DFT results

DFT-r2SCAN gives orthorhombic Hf$_2$Ni$_3$Pt$_3$ (space group #47) (remark: metallic, and in good metals electrons carry most of the heat) a B/G of 2.12, a longitudinal sound velocity of 4.77 km s⁻¹, a transverse wave speed c$_T$ of 2.57 km s⁻¹, an average sound velocity of 2.86 km s⁻¹, a Θ$_D$ of 350 K and an amorphous limit of the lattice thermal conductivity of 0.93 W/(m K).
r²SCAN+U predicts that triclinic C$_8$H$_8$N$_2$Na$_2$O$_{14}$U (space group #2) has a B/G of 1.91, a longitudinal sound velocity of 4.04 km s⁻¹, a transverse wave speed c$_T$ of 2.24 km s⁻¹, an average sound velocity of 2.50 km s⁻¹, a Θ$_D$ of 340 K and an amorphous limit of the lattice thermal conductivity of 0.99 W/(m K).
DFT-r2SCAN gives MoNi6Zn (space group P4/mmm) (remark: metallic, and in good metals electrons carry most of the heat) a B/G of 2.10, a longitudinal sound velocity of 6.19 km s⁻¹, a transverse wave speed c$_T$ of 3.34 km s⁻¹, an average sound velocity of 3.73 km s⁻¹, a Θ$_D$ of 496 K and an amorphous limit of the lattice thermal conductivity of 1.4 W/(m K).
DFT-r2SCAN gives Sc2CoRh (space group P4/mmm) (remark: metallic, and in good metals electrons carry most of the heat) a B/G of 1.85, a longitudinal sound velocity of 5.70 km s⁻¹, a transverse wave speed c$_T$ of 3.19 km s⁻¹, an average sound velocity of 3.55 km s⁻¹, a Θ$_D$ of 420 K and an amorphous limit of the lattice thermal conductivity of 1.1 W/(m K).
r²SCAN+rVV10 predicts that rhombohedral Cs$_2$LiInCl$_6$ (space group #166) has a B/G of 1.75, a longitudinal sound velocity of 3.36 km s⁻¹, a transverse wave speed c$_T$ of 1.92 km s⁻¹, an average sound velocity of 2.13 km s⁻¹, a Θ$_D$ of 211 K and an amorphous limit of the lattice thermal conductivity of 0.44 W/(m K).
DFT-r2SCAN predicts that rutile MgF2 (space group P42/mnm) has a B/G of 1.91, a longitudinal sound velocity of 7.49 km s⁻¹, a transverse wave speed c$_T$ of 4.16 km s⁻¹, an average sound velocity of 4.64 km s⁻¹, a Θ$_D$ of 624 K and an amorphous limit of the lattice thermal conductivity of 1.8 W/(m K). Experiment gives MgF2 (P42/mnm) a longitudinal speed of sound of 7.4 km/s (rutile, polycrystal), a transverse speed of sound of 4.14 km/s (rutile, polycrystal) and a Debye temperature of 626 K (single crystal, 173 K, from elastic constants).
DFT-r2SCAN gives tetragonal CaPdGa$_6$ (space group #123) (remark: metallic, and in good metals electrons carry most of the heat) a B/G of 2.97, a longitudinal sound velocity of 4.16 km s⁻¹, a transverse wave speed c$_T$ of 2.01 km s⁻¹, an average sound velocity of 2.26 km s⁻¹, a Θ$_D$ of 253 K and an amorphous limit of the lattice thermal conductivity of 0.64 W/(m K).
DFT-r2SCAN gives hexagonal Ga$_2$(SeO$_3$)$_3$ (space group #176) a B/G of 2.15, a longitudinal sound velocity of 4.84 km s⁻¹, a transverse wave speed c$_T$ of 2.59 km s⁻¹, an average sound velocity of 2.90 km s⁻¹, a Θ$_D$ of 331 K and an amorphous limit of the lattice thermal conductivity of 0.82 W/(m K).
DFT-r2SCAN predicts that paraelectric hexagonal YGaO$_3$ has a B/G of 2.32, a longitudinal sound velocity of 7.14 km s⁻¹, a transverse wave speed c$_T$ of 3.74 km s⁻¹, an average sound velocity of 4.18 km s⁻¹, a Θ$_D$ of 538 K and an amorphous limit of the lattice thermal conductivity of 1.5 W/(m K).
DFT-r2SCAN predicts that Ag2Zn (space group C2/m) (remark: metallic, and in good metals electrons carry most of the heat) has a B/G of 4.34, a longitudinal sound velocity of 3.75 km s⁻¹, a transverse wave speed c$_T$ of 1.57 km s⁻¹, an average sound velocity of 1.78 km s⁻¹, a Θ$_D$ of 210 K and an amorphous limit of the lattice thermal conductivity of 0.60 W/(m K).
r²SCAN+rVV10 predicts that Ba10Bi3Sb3 (space group P-62m) has a B/G of 1.83, a longitudinal sound velocity of 2.90 km s⁻¹, a transverse wave speed c$_T$ of 1.63 km s⁻¹, an average sound velocity of 1.82 km s⁻¹, a Θ$_D$ of 154 K and an amorphous limit of the lattice thermal conductivity of 0.28 W/(m K).
DFT-r2SCAN gives CoGeTe (space group Pbca) a B/G of 1.28, a longitudinal sound velocity of 5.30 km s⁻¹, a transverse wave speed c$_T$ of 3.28 km s⁻¹, an average sound velocity of 3.62 km s⁻¹, a Θ$_D$ of 413 K and an amorphous limit of the lattice thermal conductivity of 0.97 W/(m K).
DFT-r2SCAN gives Sc3MgRh4 (space group R-3m) (remark: metallic, and in good metals electrons carry most of the heat) a B/G of 2.24, a longitudinal sound velocity of 5.59 km s⁻¹, a transverse wave speed c$_T$ of 2.96 km s⁻¹, an average sound velocity of 3.31 km s⁻¹, a Θ$_D$ of 390 K and an amorphous limit of the lattice thermal conductivity of 1.0 W/(m K).
DFT-r2SCAN predicts that rhombohedral BaYMg$_2$Au$_4$ (space group #166) (remark: metallic, and in good metals electrons carry most of the heat) has a B/G of 2.56, a longitudinal sound velocity of 3.14 km s⁻¹, a transverse wave speed c$_T$ of 1.59 km s⁻¹, an average sound velocity of 1.79 km s⁻¹, a Θ$_D$ of 185 K and an amorphous limit of the lattice thermal conductivity of 0.42 W/(m K).
DFT-r2SCAN gives orthorhombic CaGa$_4$O$_7$ (space group #31) a B/G of 1.31, a longitudinal sound velocity of 3.11 km s⁻¹, a transverse wave speed c$_T$ of 1.91 km s⁻¹, an average sound velocity of 2.11 km s⁻¹, a Θ$_D$ of 260 K and an amorphous limit of the lattice thermal conductivity of 0.66 W/(m K).
r²SCAN+rVV10 predicts that trigonal AsSe (space group #164) has a B/G of 1.58, a longitudinal sound velocity of 3.64 km s⁻¹, a transverse wave speed c$_T$ of 2.13 km s⁻¹, an average sound velocity of 2.36 km s⁻¹, a Θ$_D$ of 248 K and an amorphous limit of the lattice thermal conductivity of 0.54 W/(m K).
DFT-r2SCAN gives TiV4Ru5 (space group P4/mmm) (remark: metallic, and in good metals electrons carry most of the heat) a B/G of 2.38, a longitudinal sound velocity of 6.42 km s⁻¹, a transverse wave speed c$_T$ of 3.33 km s⁻¹, an average sound velocity of 3.73 km s⁻¹, a Θ$_D$ of 464 K and an amorphous limit of the lattice thermal conductivity of 1.3 W/(m K).
r²SCAN+rVV10 predicts that orthorhombic In$_2$S$_3$ (space group #36) has a B/G of 2.55, a longitudinal sound velocity of 3.68 km s⁻¹, a transverse wave speed c$_T$ of 1.87 km s⁻¹, an average sound velocity of 2.09 km s⁻¹, a Θ$_D$ of 217 K and an amorphous limit of the lattice thermal conductivity of 0.50 W/(m K).
DFT-r2SCAN predicts that monoclinic Nd$_3$Si$_2$S$_8$Br (space group #15) has a B/G of 2.66, a longitudinal sound velocity of 4.34 km s⁻¹, a transverse wave speed c$_T$ of 2.17 km s⁻¹, an average sound velocity of 2.44 km s⁻¹, a Θ$_D$ of 253 K and an amorphous limit of the lattice thermal conductivity of 0.59 W/(m K).
DFT-r2SCAN gives orthorhombic Sc$_{12}$Co$_5$Ga (space group #71) (remark: metallic, and in good metals electrons carry most of the heat) a B/G of 1.90, a longitudinal sound velocity of 5.41 km s⁻¹, a transverse wave speed c$_T$ of 3.01 km s⁻¹, an average sound velocity of 3.35 km s⁻¹, a Θ$_D$ of 373 K and an amorphous limit of the lattice thermal conductivity of 0.89 W/(m K).
DFT-r2SCAN gives tetragonal CaNiAuSi$_2$ (space group #119) (remark: metallic, and in good metals electrons carry most of the heat) a B/G of 2.28, a longitudinal sound velocity of 5.07 km s⁻¹, a transverse wave speed c$_T$ of 2.67 km s⁻¹, an average sound velocity of 2.99 km s⁻¹, a Θ$_D$ of 346 K and an amorphous limit of the lattice thermal conductivity of 0.88 W/(m K).
DFT-r2SCAN gives hexagonal MgZr$_5$In$_3$ (space group #193) (remark: metallic, and in good metals electrons carry most of the heat) a B/G of 1.79, a longitudinal sound velocity of 4.96 km s⁻¹, a transverse wave speed c$_T$ of 2.81 km s⁻¹, an average sound velocity of 3.13 km s⁻¹, a Θ$_D$ of 331 K and an amorphous limit of the lattice thermal conductivity of 0.75 W/(m K).
DFT-r2SCAN gives tetragonal Y$_2$TiZnAs$_2$O$_2$ (space group #115) (remark: metallic, and in good metals electrons carry most of the heat) a B/G of 1.88, a longitudinal sound velocity of 5.10 km s⁻¹, a transverse wave speed c$_T$ of 2.85 km s⁻¹, an average sound velocity of 3.17 km s⁻¹, a Θ$_D$ of 366 K and an amorphous limit of the lattice thermal conductivity of 0.90 W/(m K).
DFT-r2SCAN gives tetragonal Ba$_3$Mg (space group #123) (remark: metallic, and in good metals electrons carry most of the heat) a B/G of 1.45, a longitudinal sound velocity of 2.50 km s⁻¹, a transverse wave speed c$_T$ of 1.50 km s⁻¹, an average sound velocity of 1.66 km s⁻¹, a Θ$_D$ of 129 K and an amorphous limit of the lattice thermal conductivity of 0.21 W/(m K).